Simulation summary

CsZr2Se4 (P21/m) by r2SCAN+rVV10 → density ρ 4.79 g/cc, E$_{hull}$ (compound itself excluded from the hull) -29 meV atom⁻¹, E$_{coh}$ 5.02 eV per atom, density of states at the Fermi energy 0.37 per eV per atom
rock salt titanium mononitride, at 6 gigapascals by DFT (PBEsol) → bulk resistivity at room temperature 12.9 uOhm cm [experiment: TiN (face-centred cubic, Fm-3m) at ambient pressure: resistivity = 25 μΩ cm (298 K)]
orthorhombic HfTa$_5$Se$_3$ (Pmmn, #59) by r2SCAN+rVV10 → density ρ 12.68 g/cc, E$_{hull}$ (compound itself excluded from the hull) 34 meV atom⁻¹, E$_{coh}$ 6.94 eV per atom, density of states at the Fermi energy 0.31 per eV per atom
Na2AgI4 (P-1) by DFT (r2SCAN) → maximum on-site magnetic moment 0.20 μB, J$_s$ 0.00 T, lowest energy among non-FM spin configurations, referenced to FM -20.4 meV per magnetic atom
CsPb2Cl9 (P63/mmc) by r2SCAN+rVV10 → net magnetization 0.00 μB per atom
orthorhombic Au$_3$SBr (Pmma, #51) by DFT (r2SCAN) → ε$_{elec}$ from r2SCAN 7.15
tetragonal Na$_5$Fe$_4$O$_8$ (P$\bar{4}$, #81) by DFT (r2SCAN) → maximum on-site magnetic moment 3.59 μB, J$_s$ 0.05 T, magnitude of the spin polarisation P at the Fermi energy 100 %, lowest energy among non-FM spin configurations, referenced to FM -232 meV per magnetic atom
orthorhombic Rb$_2$CuTaS$_4$ (Fddd, #70), temperature: 300, bands: hse06, carriers: holes, doping: 19 by r2SCAN's bands fitted to HSE06's (with spin-orbit coupling) → E$_{CBM}$ − E$_{VBM}$ of the bands used (HSE06+SOC) 3.01 eV
rock salt tin(II) selenide (Fm$\bar{3}$m, #225) by DFT (PBEsol) → v$_L$ (polycrystal) 3.905 km s⁻¹, v$_t$ (polycrystal) 2.178 km s⁻¹, Debye temperature from elastic constants 242.9 K [experiment: SnSe (Pnma): transverse speed of sound = 1250 m/s (ultrasonic pulse echo), Debye temperature = 142 K (300 K, from elastic constants, derived from sound speeds along b, ultrasonic pulse-echo); SnSe (α, Pnma): longitudinal speed of sound = 2717 m/s, or 2.717 km/s]
hexagonal LaPtSb (P6$_3$/mmc, #194) by r2SCAN+rVV10 → volume 25.2 Å³ per atom
tetragonal NaO$_4$Re (I4$_1$/a, #88) by PET-OMAD-S (machine-learned potential) → volume 14.0 Å³ per atom
cubic VFe$_2$In (Fm$\bar{3}$m, #225), cell parameters taken from VFe$_2$Al by DFT (r2SCAN) → maximum local spin moment 0.000 μB
rhombohedral antimony(III) selenide, atomically thin sheet, 2L by PBE+D4 → energy of cleavage 0.40 J/m²
tetragonal Pd$_2$FeAl (I4/mmm, #139) by DFT (r2SCAN) → calculated bandgap 0.00 eV
monoclinic Na$_3$ScBr$_6$ (C2, #5) by r2SCAN+rVV10 → volume 28.7 Å³ per atom [experiment: Na3ScBr6 (P-31c): volume = 29.78 Å³/atom (diffraction)]
SO3 (P21/c) by r2SCAN+D4 → volume 13.0 Å³ per atom [experiment: volume = 13.78 Å³/atom (diffraction)]